First-principles data

Within r2SCAN meta-GGA, rhombohedral La2YIr9 (R-3m) is found to have an average net Bader charge per La atom of 1.52 e, an average net Bader charge per Y atom of 1.88 e and an average net Bader charge per Ir atom of -0.55 e.

FeNi6Pt2 (C2/m) was studied in r2SCAN meta-GGA, where its magnetic moment at the Fe site equals 3.18 Bohr magnetons and its magnetic moment at the Pt site equals 0.29 Bohr magnetons.

Within r2SCAN meta-GGA, Sr2Pd5Sb2 (P4/mmm) is found to have a mean Bader atomic volume of strontium of 18.3 Å³, a mean Bader atomic volume of palladium of 22.2 Å³ and a mean Bader atomic volume of antimony of 24.9 Å³.

Within r2SCAN meta-GGA, triclinic SrCaAl2Si2N6 (P1) (remark: signs depend on the cell's orientation) is found to have a piezoelectric coefficient e21 of 0.10 C/m², a piezoelectric coefficient e22 of -0.17 C/m², a piezoelectric coefficient e23 of -0.37 C/m², a piezoelectric coefficient e24 of 0.02 C/m², a piezoelectric coefficient e25 of 0.23 C/m² and a piezoelectric coefficient e26 of -0.42 C/m².

Within r²SCAN+U+rVV10, triclinic NH4Fe(SO4)2·2H2O (P1) is found to have a me* of 30.00 m₀.

triclinic Y4Zr3O12 (P-1) (at T = 300 K) was studied in r2SCAN meta-GGA, where its frequency below which phonons contribute 50% of κL in 100 nm grains equals 85 cm⁻¹ and its frequency below which phonons contribute 90% of κL in 100 nm grains equals 227 cm⁻¹.

CoMn (Pm-3m) was studied in DFT-LDA, where its total magnetic moment per atom equals 2.0 μB/atom.

BaMg4Ag (Pmma) was studied in r2SCAN meta-GGA, where its density of states at the Fermi level equals 0.66 per eV per atom.

When K2Ca4USi4O16 (P-1) is measured, the volume is 14.45 Å³/atom (296 K, diffraction). Within r2SCAN meta-GGA, triclinic K2Ca4USi4O16 (P-1) is found to have a mean atomic volume of 14 Å^3/atom.

rhombohedral ordered ZnTe0.5Se0.5 (R3m) was studied in HSE06 + SOC, where its intrinsic Seebeck coefficient at 600 K equals -449 μV K⁻¹ and its intrinsic Seebeck coefficient at 900 K equals -332 μV K⁻¹.

Sr3FeMoO7 (I4mm) was studied in r²SCAN+U and PBEsol+U (remark: signs depend on the cell's orientation), where its piezoelectric strain coefficient d15 equals 41.6 pC/N, its piezoelectric strain coefficient d31 equals 2.3 pC/N and its piezoelectric strain coefficient d33 equals -9.2 pC/N.

tetragonal La2CuAu3Ga4 (P-4m2) was studied in r2SCAN meta-GGA, where its spectral extent of optical hyperbolicity equals 0.00 eV and its average interband contribution to Im(ε) in the 800–2500 nm range equals 31.